- BaRuO3 (P63/mmc, Z = 4, single crystal, single-crystal X-ray diffraction): unit cell volume (experimental) 270 Å³, or 13.50 Å³ per atom
- Ta4AlC3 (α, 413 MAX phase, P63/mmc, 16 atoms per cell): unit cell volume (experimental) 201.9 Å³, or 12.62 Å³ per atom
- Pd4Se (tetragonal, P-421c, Z = 2): unit cell volume (experimental) 154.7 Å³, or 15.47 Å³ per atom
- PbTe (cubic, Fm-3m, 8 atoms per cell): unit cell volume (experimental) 274.6 Å³, or 34.33 Å³ per atom
- CuNiSb2 (P-3m1, Z = 1, diffraction): unit cell volume (experimental) 73.02 Å³, or 18.26 Å³ per atom
- C6H4N2O (C2/m, Z = 4, 173 K, diffraction): unit cell volume (experimental) 514.8 Å³, or 9.90 Å³ per atom
- CdH5C5N4Cl3 (P21/c, Z = 4, 298 K, diffraction): unit cell volume (experimental) 989.5 Å³, or 13.74 Å³ per atom
- ZnCO3 (smithsonite, R-3c, hexagonal axes, 30 atoms per cell): unit cell volume (experimental) 281.9 Å³, or 9.40 Å³ per atom
- NiMn3N (cubic antiperovskite, Pm-3m, 5 atoms per cell): unit cell volume (experimental) 58.68 Å³, or 11.74 Å³ per atom
- KGdS2 (α-NaFeO2 type, R-3m, hexagonal axes, Z = 3, X-ray diffraction): unit cell volume (experimental) 314.8 Å³, or 26.23 Å³ per atom
- NaIO3 (Pnma, Z = 4, diffraction): unit cell volume (experimental) 296.5 Å³, or 14.83 Å³ per atom
- Ca3Mn2Ge3O12 (I41/a, Z = 8, diffraction): unit cell volume (experimental) 1868 Å³, or 11.68 Å³ per atom